Tl3SbSe3 (space group R3m) was studied in LDA, where its volume per atom equals 28.2 A^3/atom.

Within r2SCAN, AgTaS3 (space group Cmcm) is found to have a volume per atom of 18.6 A^3/atom. As measured, AgTaS3 (Cmcm) has a volume of 18.39 Å³/atom (diffraction).

Zr2S (space group P-3m1) was studied in PET-OMAD-S (machine-learned potential), where its volume per atom equals 19.6 A^3/atom.

Within r2SCAN+rVV10, C10H5BrO3 (space group P-1) is found to have a volume per atom of 10.7 A^3/atom. Experiment gives it a volume of 11.13 Å³/atom (100 K, diffraction).

YPd (space group Cmcm) was studied in r2SCAN, where its volume per atom equals 22.3 A^3/atom.

Al6SbAs5 (space group R3) was studied in r2SCAN, where its volume per atom equals 23.9 A^3/atom.

Within PET-OMAD-S (machine-learned potential), ordered InAs0.4Sb0.6 (space group I-4m2) is found to have a volume per atom of 32.0 A^3/atom.

NbV5 (space group Cmmm) was studied in r2SCAN, where its volume per atom equals 14.1 A^3/atom.

Fe3AlO6 (space group R3) was studied in r2SCAN, where its volume per atom equals 9.6 A^3/atom.

MgZr3N (space group Pmmm) (-1.2% biaxial strain parallel to (100)) was studied in HISS, where its volume per atom equals 18.6 A^3/atom.

SrMg2ZnSi (space group I4mm) was studied in r2SCAN, where its volume per atom equals 23.1 A^3/atom.

Eu2P3O10 (space group Cm) was studied in r2SCAN, where its volume per atom equals 12.6 A^3/atom.